DFT results

| Crystal | Symmetry | Case | Theory | Calculated bandgap energy [eV] | lab value |
|---|---|---|---|---|---|
| AlB2P2As | #119 | uniaxial [001] strain of +1.5%, laterally clamped | HSE06@PBE | 1.2 | - |
| MgIr4Al3 | P4/mmm | - | PBEsol | 0.0 | - |
| 2H-SnS2 | P-3m1 | -1.5% uniaxial strain along [1-100] | r2SCAN+D3(BJ) | 1.5 | unstrained SnS2 (CdI2 type, P-3m1): band gap = 2.22 eV (single crystal, 300 K, indirect, allowed transitions, optical absorption) |
| strontium bismuth indium oxide (Sr2BiInO6) | #148 | - | HSE06 | 1.9 | - |
| Zn3Te2I2 | P-4m2 | - | G0W0 with spin-orbit coupling | 2.9 | - |
| inverse perovskite Sc3AlN | - | - | PBEsol | 0.0 | - |
| PbBrCl3 | I4mm | - | HSE06 | 1.0 | - |
| strontium hafnium phosphide (SrHfP2) | #166 | - | HSE06+D3 | 0.0 | - |
| Cs2Ni2As2O3(AsO4)2 | #1 | - | HSE06 | 3.2 | - |
| aluminum yttrium lutetium oxide (Al2YLuO6) | #156 | - | PBEsol | 2.9 | - |
| Ca2BN2Cl | R-3m | - | HSE06 | 4.2 | Ca2BN2Cl (Pnma): band gap = 3.99 eV (powder, diffuse reflectance) |
| potassium sodium chromium oxide (K3NaCr2O8) | #164 | +3% uniaxial strain parallel to [0001] | PBE | 3.0 | - |
| lithium manganese chromium oxide (Li2MnCrO4) | #15 | - | PBE+U | 1.6 | - |
| rutile SnO2 | P42/mnm | - | GW (G₀W₀@PBE) | 2.3 | band gap = 3.8 eV (rutile, powder, UV-vis-NIR diffuse reflectance) |
| niobium tungsten carbide (NbWC) | #129 | - | revPBE | 0.0 | - |
| potassium vanadium oxide (K3VO4) | #121 | - | HSE06 | 5.5 | - |
| layered LiRhO2 | - | -3% biaxial strain parallel to (0001), zero out-of-plane strain | MS2 | 2.3 | - |
| α-AlF3 | #167 | at 2 gigapascals | PBE | 7.8 | AlF3 (R-3c) at ambient pressure: band gap = 11.0 eV (approximate value) |
| potassium zinc oxide (K2ZnO2) | #72 | start: r²SCAN | GW (G₀W₀@r2SCAN) | 4.5 | - |
| InAl2P3 | I-4m2 | - | PBEsol | 1.5 | - |
| rubidium copper selenide (RbCuSe) | #129 | - | DD-r2SCANH with spin-orbit coupling | 1.7 | - |
| sodium mercury oxide (Na2HgO2) | #139 | -3% biaxial strain parallel to (001) | PBE+D3 | 1.6 | - |
| Pt2GeSi | #123 | at 8 gigapascals | BLYP | 0.0 | - |
| scandium zinc indium oxide (ScZnInO4) | #160 | (11-20) surface plane, d_slab = 3.4 Å | PBEsol | 2.4 | - |
| NaBi3O4Cl2 | #38 | - | HSE06+D3 | 3.6 | NaBi3O4Cl2 (alloy, I4/mmm): band gap = 3.04 eV (UV-vis diffuse reflectance) |
| tungsten sulfide (WS2) | #194 | -1.2% biaxial strain parallel to (0001) | GW (G₀W₀@LDA) | 1.4 | unstrained WS2 (2H, P63/mmc): band gap = 1.35 eV |
| BeSO4 | #82 | - | LDA | 7.0 | - |
| cubic spinel ZnGa2O4 | - | - | HSE06 | 4.4 | - |
| Li2TeO4 | #63 | - | PBEsol | 2.0 | - |
| SbSeI | #62 | - | optB86b-vdW | 0.8 | band gap = 1.7 eV |
| KSbO2 | #15 | - | DD-r2SCANH with spin-orbit coupling | 3.9 | - |
| RbAsO2 | #57 | - | HSE06 | 5.2 | - |